## Sr6Ca2CuCo7O24 (space group P1)
DFT-HSE06 results
calculated E_g (one spin channel): 1.69 eV

## Hf11Co4Al9 (space group Cmmm)
DFT-r2SCAN results
calculated electronic band gap E_g with SOC included: 0.00 eV

## ordered MgSe0.5S0.5 (space group P-4m2)
diffusion Monte Carlo on cohesion (with LDA's fixed nodes, against r2SCAN+rVV10) results
change in cohesive energy on going from DFT to diffusion QMC: -0.16 eV atom⁻¹

## CuNpO2(TeO3)2 (space group P-1), 237Np Mössbauer resonance
r2SCAN+rVV10 results
Np isomer shift relative to NpAl2: -58 mm/s

## L12 TaCo3 (space group Pm-3m)
DFT-PBEsol results
V/N: 11.6 Å3/atom
measured: volume = 12.36 Å³/atom (diffraction)

## Cs3Ca2PaSe6 (space group C2/m)
r2SCAN+rVV10 results
DOS-weighted average of E − E_VBM over occupied Se 4p states: -1.03 eV

## Ni2In (space group Fd-3m)
DFT-r2SCAN results
enthalpy of formation: -0.01 eV atom⁻¹

## TiO (space group P1)
r2SCAN+U results
resistivity–mean free path product along the worst axis: 581 ×10⁻¹⁶ Ω m²
spin polarization of the current: 99 %